Calculated properties

Tl3Ni2PaO6 in C2/m, monoclinic | r2SCAN+U | distance to the convex hull: 151 meV atom⁻¹ | density ρ: 9.95 g/cm^3 | formation enthalpy with spin-orbit coupling: -1.678 eV/atom
Cs2HgI4 in P2_1/m, monoclinic | r2SCAN and r2SCAN+rVV10 | electronic contribution to the dielectric constant: 3.58 | optical refractive index: 1.89 | birefringence: 0.074 | sub-gap reflectivity R: 0.095 | electronic contribution to the polarizability: 36.5 Å³ per formula unit | highest longitudinal-optic (LO) polar mode frequency: 143 cm-1
C10H16O10Zn in P-1, triclinic, free holes | r2SCAN+SOC (remark: The holes are so heavy that they may hop rather than move in bands, which the calculation assumes) | Seebeck coefficient α for a doping density of 1e+18/cm³ at 300 K: 682 μV K⁻¹ | Seebeck coefficient α for a doping density of 1e+19/cm³ at 300 K: 483 μV K⁻¹ | Seebeck coefficient α for a doping density of 1e+20/cm³ at 300 K: 285 μV K⁻¹ | Seebeck coefficient α for a doping density of 1e+21/cm³ at 300 K: 95 μV K⁻¹
Ti5Rh4In in P4/mmm, tetragonal | r2SCAN | V_zz(In): -12.8 ×10²¹ V/m² | asymmetry parameter of the electric field gradient at In: 0.00 | magnitude of the In quadrupole coupling constant: 239 MHz | highest-frequency In NQR line: 39.8 MHz
BaZn3Sn4O12 in Im-3, Ba vacancy, in the growth that favours it most | r2SCAN with HSE06 band edges (remark: further charges may be stable) | defect formation energy at the valence band maximum (q = +2): 2.59 eV | defect formation energy at the valence band maximum (q = 0): 3.66 eV | defect formation energy at the valence band maximum (q = -1): 4.12 eV | defect formation energy at the valence band maximum (q = -2): 5.09 eV
2H-WS2 | r2SCAN and r2SCAN+rVV10 | highest longitudinal-optic (LO) polar mode frequency: 438 cm-1
PbFe2(AsO4)2(OH)2 in C2/m, monoclinic | r2SCAN+U | Fe-site μ_spin magnitude (incl. SOC): 3.99 μ_B
MgHgZn2S4 in I-42m, Fe on Mg's site | HSE06 | ε(+/0) − E_v: 0.79 eV | E_c − ε(+/0): 1.89 eV
TaMnNiRh in I-4m2, tetragonal, +0.75% uniaxial strain parallel to [001] | HSE06 (remark: doubtful: it relaxed to a cell whose proportions differ from the given one's by over 8%) | computed band gap: 0.00 eV
K2Tl2ZnF6 in C2/m, monoclinic | HSE06 | computed direct gap E_g^dir: 4.95 eV | computed band gap in the presence of spin-orbit coupling: 4.35 eV | computed direct gap E_g,dir with spin-orbit coupling included: 4.71 eV
Na3Ca2TaSe6 in C2/m | r2SCAN+rVV10 | computed direct gap E_g,dir with spin-orbit coupling included: 1.23 eV
C4H10N8NiS2 in C2/c | r2SCAN+rVV10 | conduction-band effective mass at 5° from [10−1]: 2.4 m0 | electron effective mass m_e* along the b direction: 18 m0 | conduction-band effective mass at 24° from [101]: 28 m0
S in P3_221, trigonal | r2SCAN+rVV10 | density ρ: 2.24 g/cm^3 | energy above the lowest-energy combination of other phases: 22 meV atom⁻¹ | E_coh: 3.03 eV/atom; vs experiment: S (Fddd): cohesive energy 279 kJ/mol (enthalpy of atomization); S (rhombic α, Fddd): density 2.07 g/cm³ (293 K)
Fr2SiTe3 in C2/m, monoclinic | r2SCAN+rVV10 | distance to the convex hull: 0.0 meV atom⁻¹ | density ρ: 5.25 g/cm^3 | formation enthalpy with spin-orbit coupling: -0.802 eV/atom
CsInSe3 in Cc, monoclinic, keeping the CsAlSe3 lattice | BEEF-vdW | computed E_g (direct): 1.790 eV
ordered Ba2.5Sr0.5Zn2 in P4/mmm, tetragonal | r2SCAN | elastic stiffness constant C11: 37.3 GPa | elastic stiffness constant C12: 8.6 GPa | elastic stiffness constant C13: 9.8 GPa | elastic stiffness constant C33: 31.5 GPa | elastic stiffness constant C44: 12.4 GPa | elastic stiffness constant C66: 12.9 GPa
BeCdSe2 in Pmn2_1, orthorhombic | LDA | electron effective mass: 0.14 m0
ScBr3 in R-3, rhombohedral, free holes | r2SCAN+SOC | peak thermoelectric power factor per relaxation time at 300 K: 8.6 ×10¹⁰ W/(m K² s) | peak thermoelectric power factor per relaxation time at 600 K: 19 ×10¹⁰ W/(m K² s) | peak thermoelectric power factor per relaxation time at 900 K: 24 ×10¹⁰ W/(m K² s)
Ca3In2As4 in Pnnm, orthorhombic, Ca-on-In antisite defect (Ca_In), defect formation energy minimized over growth conditions | r2SCAN+rVV10 with HSE06 band edges | defect formation energy at the valence band maximum (q = 0): 0.98 eV | defect formation energy at the valence band maximum (q = -1): 0.99 eV
Ge4Se3S in P-1, triclinic | r2SCAN and r2SCAN+rVV10 | electronic contribution to the dielectric constant: 12.3 | phonon contribution to the static permittivity: 6.77 | optical refractive index: 3.50 | birefringence: 0.168 | sub-gap reflectivity R: 0.309 | electronic contribution to the polarizability: 34.7 Å³ per formula unit
C11H20N2O in P21 | r2SCAN+rVV10 | formation energy from the elements: -0.20 eV/atom
MnGa2S4 in I-4, tetragonal, (001) in-plane biaxial strain of -3% | DD-r2SCANH | largest on-site spin moment: 4.455 μ_B
SrTe in P6_3/mmc, hexagonal, +2.4% strain along [11-20], no Poisson relaxation | vdW-DF-cx | computed E_g (direct): 2.224 eV; vs experiment: unstrained SrTe (Fm-3m): smallest direct gap 3.6 eV (optical spectroscopy)
HgCN2 in P2_1/c, monoclinic | r2SCAN+rVV10 | harmonic average of the effective mass of holes over crystal directions: 1.020 m0
MgZnSeS in P3m1 | r2SCAN (remark: signs depend on the cell's orientation) | electro-optic coefficient r22: 1.48 pm/V | electro-optic coefficient r33: 0.51 pm/V | electro-optic coefficient r13: -0.48 pm/V | electro-optic coefficient r51: -0.28 pm/V
Sr2Zn in C2/m, monoclinic | r2SCAN | V_zz(Zn): -4.86 ×10²¹ V/m² | asymmetry parameter of the electric field gradient at Zn: 0.28 | magnitude of the Zn quadrupole coupling constant: 14.3 MHz | highest-frequency Zn NQR line: 4.23 MHz
LiPtIn2 in Fm-3m, cubic | LDA | DOS within ~0.2 eV of E_F: 0.248 states/eV per atom | ⟨v_F⟩: 10.99 10⁵ m/s
CrIrAu2 in P4/mmm, tetragonal | PBEsol | DOS within ~0.4 eV of E_F: 0.899 states/eV per atom | spin polarisation in the vicinity of the Fermi level: 74.96 % | maximum phonon frequency at Γ (simulation cell): 221.5 cm-1 | largest on-site spin moment: 3.112 μ_B | mixing energy relative to CrIr3 and CrAu3 in the Pm-3m structure: 231.0 meV atom⁻¹
Cu16Cd7PdSi8Te8S24 in Cm, (221) surface | r2SCAN (remark: may be polar) | E_surf: 0.45 J/m^2
3C-SiC, diffusion of interstitial W, +1 charge state, unpaired electrons: 1 | HSE06 (remark: this method missed its lab check) | 3D migration barrier: 1.62 eV
Hf2Mo3Pt in R-3m, rhombohedral | PBEsol | C33: 357.6 GPa | C44: 71.13 GPa | ν_VRH: 0.347 | longitudinal wave velocity of the polycrystalline aggregate: 4.856 km/s | isotropic aggregate V_S: 2.351 km/s | elastic-constant Debye temperature T_D: 304.3 K
Tl2Ac2US6 in C2/m | r2SCAN+rVV10 | distance to the convex hull: 124 meV atom⁻¹ | E_coh: 5.05 eV/atom | density ρ: 6.16 g/cm^3 | formation enthalpy with spin-orbit coupling: -1.670 eV/atom